formula & symmetry & system & method & remark & result & observed \\
\hline
orthorhombic strontium zirconium trioxide & Pnma & - & r2SCAN & - & thermal expansion contribution to the band gap temperature coefficient at 300 K -0.11 meV/K; zero-point lattice expansion (ZPLE) contribution to the band gap ZPR -21 meV; band gap shift at 300 K due to zero-point and thermal lattice expansion -41 meV & - \\
TaVP & Pnma & - & r2SCAN & - & reflectivity for light of wavelength 450 nm 51 %; reflectivity for light of wavelength 550 nm 55 %; reflectivity for light of wavelength 633 nm 57 %; reflectivity for light of wavelength 650 nm 57 % & - \\
orthorhombic Mg6Bi3Sb & Cmc21 & - & r2SCAN+rVV10 shifted to the HSE06 gap & - & n (E ∥ a, λ = 589 nm) 4.47; refractive index for 589 nm light polarised parallel to the b-axis 4.54; refractive index at 589 nm for light polarized along c 4.65 & - \\
YPt6Sb & P4/mmm & - & r2SCAN & - & reflectivity for light of wavelength 450 nm 58 %; reflectivity for light of wavelength 550 nm 53 %; reflectivity for light of wavelength 633 nm 55 %; reflectivity for light of wavelength 650 nm 54 % & - \\
MgHfCu2 & P4/mmm & - & r2SCAN & - & mean atomic volume 16.2 Å³ per atom & - \\
zinc telluride (ZnTe) & - & O(Te) & r2SCAN+rVV10 with HSE06 band edges & - & charge-state transition level (0/1−) referenced to the VBM 1.69 eV; charge-state transition level (0/1−) under the CBM 0.63 eV & - \\
orthorhombic NaNpBr4 & Imma & - & r2SCAN+rVV10 shifted to the HSE06 gap & - & energy at which direct absorption first reaches 1 per micrometre 3.30 eV; calculated absorption threshold measured from the band-gap energy 0.18 eV; energy at which direct absorption first reaches 10 per micrometre 3.39 eV; α at 589 nm (direct transitions only) 0.00 per μm; photovoltaic efficiency limit of a 0.5 μm film from direct optical transitions 2.3 % & - \\
monoclinic CaMnF4 & C2/c & - & r2SCAN+U & - & hull distance 12 meV atom⁻¹; density 3.62 g cm⁻³ & - \\
YbRhAl & Pnma & - & r2SCAN & - & width of the hyperbolic region 0.00 eV; average imaginary part of the interband relative permittivity (800–2500 nm) 47 & - \\
CaLa3Pt3 & R-3 & - & r2SCAN & - & electric field gradient V_zz at Ca 2.42 ×10²¹ V/m²; asymmetry parameter of the electric field gradient at Ca 0.00; abs(C_Q) for Ca 2.38 MHz; highest Ca NQR frequency 0.511 MHz; electric field gradient V_zz at La 3.11 ×10²¹ V/m² & - \\
Al40O60 glass & - & Si(O) & HSE06 & this method failed its lab check; a learned potential made the glass & σ of ε(+2/+1) − E_VBM over sites 0.36 eV; σ of ε(+1/0) − E_VBM over sites 0.44 eV; σ of ε(0/-1) − E_VBM over sites 0.20 eV; σ of ε(-1/-2) − E_VBM over sites 0.30 eV; σ of ε(+2/0) − E_VBM over sites 0.35 eV; σ of ε(0/-2) − E_VBM over sites 0.18 eV & - \\
Sc0.6Nd0.4O1.5 deposited on 4H-SiC & - & - & dielectric-dependent PBE0 & a learned potential made the glass; 4f levels left out & calculated dielectric film band gap (E_g) 5.537 eV & - \\
tetragonal Nb5GaB2 & I4/mcm & - & r2SCAN & - & worst-axis resistivity scaling figure of merit ρ_0 × λ 26.6 ×10⁻¹⁶ Ω m² & - \\
rhombohedral BaUCl6 & R-3 & - & r2SCAN+U & - & hull distance 34 meV atom⁻¹; density 3.59 g cm⁻³ & - \\
monoclinic CaSnCl4 & C2/m & +3.6% biaxial strain in the (100) plane, other dimensions held & HSE06+BSE & - & electron–hole binding energy of the lowest direct excitonic state 0.600 eV; lowest optically allowed excitonic transition energy 3.344 eV; index of refraction n at a wavelength of 589 nm accounting for electron-hole attraction 2.168 & - \\
triclinic SrTi2F11 & P-1 & - & r2SCAN & - & bulk modulus K 30 GPa & - \\
monoclinic FePd8Al2 & C2/m & - & r2SCAN & - & Fe atomic magnetic moment μ(Fe) 3.49 μB & - \\
monoclinic Pd8Pt2Ga & C2/m & - & r2SCAN & - & absorption cross section per unit volume of a small sphere in water from 400 to 700 nm 15 μm²/μm³; absorption cross section per unit volume of a small sphere in water from 700 to 1350 nm 2.7 μm²/μm³ & - \\
Ni2RuIr & Cm & - & r2SCAN & - & absorption cross section per unit volume of a small sphere in water from 400 to 700 nm 7.5 μm²/μm³; absorption cross section per unit volume of a small sphere in water from 700 to 1350 nm 1.8 μm²/μm³ & - \\
monoclinic MgGa2TeO6 & C2/c & at 300 K & r2SCAN & - & median phonon mean free path for heat conduction 50 nm; v_median of heat-carrying phonons 2.9 km/s; median τ of heat-carrying phonons 14 ps & - \\
6R-tantalum disulphide & - & -3% biaxial strain in the (0001) plane & rev-vdW-DF2 & - & mean atomic volume 18.1 Å³ per atom & unstrained TaS2 (Fmm2): volume = 35.06 Å³/atom (diffraction) \\
monoclinic Ba2LaAg5S6 & C2/m & mobile holes (h⁺) & r2SCAN+SOC & - & Seebeck coefficient at 900 K and a carrier concentration of 1e+18 cm⁻³ 705 μV K⁻¹; Seebeck coefficient at 900 K and a carrier concentration of 1e+19 cm⁻³ 507 μV K⁻¹; Seebeck coefficient at 900 K and a carrier concentration of 1e+20 cm⁻³ 313 μV K⁻¹; Seebeck coefficient at 900 K and a carrier concentration of 1e+21 cm⁻³ 146 μV K⁻¹ & - \\
Au(111) deposited on PbWO4(101) (scheelite structure) & - & - & r2SCAN+rVV10 & this method failed a lab check: a work of adhesion's change between two substrates & ideal work of separation 0.53 J m⁻²; work of adhesion (capped at twice the metal surface energy) 0.53 J m⁻²; wetting angle θ 125 ° & - \\
orthorhombic PtGeSe & Pca21 & mobile holes (h⁺) & HSE06+SOC & - & maximum power factor per unit relaxation time (PF/τ) at 300 K 26 ×10¹⁰ W/(m K² s); maximum power factor per unit relaxation time (PF/τ) at 600 K 65 ×10¹⁰ W/(m K² s); maximum power factor per unit relaxation time (PF/τ) at 900 K 93 ×10¹⁰ W/(m K² s) & - \\
orthorhombic Np2OF8 & Immm & - & r2SCAN+rVV10 & - & a-axis hole effective mass 4.9 m0 & - \\
cubic GeTe(110) grown on orthorhombic Sr2SnS4(010), fit 2 & - & - & r2SCAN+rVV10 with HSE06 band edges & - & valence band offset of GeTe with respect to Sr2SnS4 1.67 eV; conduction band offset of GeTe with respect to Sr2SnS4 -1.64 eV & - \\
monoclinic magnesium metagermanate (MgGeO3) & P21/m & 2D slab, 2 layers & rev-vdW-DF2 & - & cleavage energy 0.38 J m⁻² & - \\
tetragonal LuYV2O8 & I-4m2 & - & r2SCAN & - & hull distance 2 meV atom⁻¹; cohesive energy (E_coh) 6.65 eV per atom; density 5.25 g cm⁻³ & - \\
Ti2Te3 & R-3 & - & r2SCAN+rVV10 & - & partial DOS of Ti 3d states at E_F per eV and Ti atom 1.04; partial DOS of Te 5s states at E_F per eV and Te atom 0.004; partial DOS of Te 5p states at E_F per eV and Te atom 0.086 & - \\
CsCl-type YRh & - & - & r2SCAN & - & unscreened Drude plasma frequency ħω_p 4.71 eV; lowest plasmon energy 10.50 eV; localized surface plasmon resonance quality factor −ε_1/ε_2 at 633 nm 0.58; solar absorptance α_s (opaque) 40 %; luminous transmittance of a 10 nm thick film 48 %; average imaginary part of the interband relative permittivity (800–2500 nm) 33 & - \\
monoclinic HgMn3S2Te2 & Cm & - & HSE06 & - & mean atomic volume 27.6 Å³ per atom & - \\
tetragonal TaMn2Ga & P4/mmm & +2.4% biaxial strain in the (001) plane & rMS-RPBEl & - & mean atomic volume 13.5 Å³ per atom & - \\